Calculated properties

α-copper gallium oxide, Te-on-Cu substitution, 25% Te substitution by HSE06 => calculated widest gap near the Fermi level 1.419 eV, calculated gap between filled and empty levels 0.000 eV; vs lab value: undoped CuGaO2 (R-3m): band gap 2.55 eV (powder, optical absorption)
Li2SO4 (lithium sulfate) [#63], neutral missing Li atom (4-fold site), 42 atoms per supercell by PBEsol => calculated widest gap near the Fermi level 6.239 eV, calculated gap between filled and empty levels 0.000 eV
PtS (platinum(II) sulfide) [#131], Nb-on-Pt substitution, 1 out of 16 by r2SCAN (remark: doubtful: the moment doesn't fit the electron count, so bands are partly filled on this k-mesh) => calculated widest gap near the Fermi level 0.233 eV, calculated gap between filled and empty levels 0.000 eV; vs lab value: undoped PtS (P42/mmc): optical gap 0.8 eV (300 K, direct)
RbKAuSb [Ama2], neutral Au-on-Sb antisite, 32-atom cell by HISS => calculated widest gap near the Fermi level 0.899 eV, calculated gap between filled and empty levels 0.899 eV
N1 Ni1 O1 Sc1 [#47] by HISS => calculated widest gap near the Fermi level 2.807 eV, calculated gap between filled and empty levels 2.807 eV, largest spin moment on one atom 1.696 μB
orthorhombic silicon diselenide, Pt-on-Si substitution, 1 out of 12 by HSE06+D3(BJ) => calculated widest gap near the Fermi level 1.527 eV, calculated gap between filled and empty levels 1.527 eV; vs lab value: undoped SiSe2 (phase not stated): band gap 2.4 eV
BaSi4O9 [P-6c2], Ti substituting for Si (4-fold site), 1 in 8 by HSE06 => calculated widest gap near the Fermi level 5.598 eV, calculated gap between filled and empty levels 5.598 eV
Bi2 Ge3 O9 [#176], S-on-O substitution (next to 1 Ge), 1 out of 18 by PBEsol => calculated widest gap near the Fermi level 2.803 eV, calculated gap between filled and empty levels 2.803 eV
Bi1 La1 Se4 Tl2 [#10] by HSE06 => calculated widest gap near the Fermi level 1.086 eV, calculated gap between filled and empty levels 1.086 eV
Ag1 Li1 O4 Sr2 [#123], neutral missing O atom, 32 atoms per supercell by HSE06 => calculated widest gap near the Fermi level 1.259 eV, calculated gap between filled and empty levels 1.259 eV
rhombohedral perovskite lanthanum gallate by evGW0@r2SCAN => calculated widest gap near the Fermi level 5.890 eV, calculated gap between filled and empty levels 5.890 eV; vs lab value: LaGaO3 (orthorhombic perovskite, Pnma): band gap 4.4 eV
In2Al3BAs6 [Cm], neutral Al-on-In antisite (site 2 of 2), 36-atom cell by LC-ωPBE => calculated widest gap near the Fermi level 5.429 eV, calculated gap between filled and empty levels 5.429 eV
Al1 O6 Ta1 Zr1 [#102], neutral missing O atom (site 3 of 3), 36 atoms per supercell by HSEsol => calculated widest gap near the Fermi level 2.719 eV, calculated gap between filled and empty levels 1.236 eV
Ag1 C1 N1 O1 [#11], Ge-on-C substitution, 12.5% Ge substitution by r2SCAN+D3(BJ) (remark: doubtful: the cells may differ in a second way, such as a distortion that only some of them made, so their differences needn't come from the stated change) => calculated widest gap near the Fermi level 2.233 eV, calculated gap between filled and empty levels 2.233 eV
Mg5P8 [C2/m], Na substituting for Mg (site 3 of 3), 1 in 20 by HSE06 => calculated widest gap near the Fermi level 1.146 eV, calculated gap between filled and empty levels 0.000 eV
Ga1 In3 S3 Te1 [#6] by r2SCAN => calculated widest gap near the Fermi level 1.441 eV, calculated gap between filled and empty levels 1.441 eV
Hf2 S4 Se2 Zr1 [#156], Te-on-Se substitution (next to 3 Hf), 1 out of 8 by DSH => calculated widest gap near the Fermi level 1.006 eV, calculated gap between filled and empty levels 1.006 eV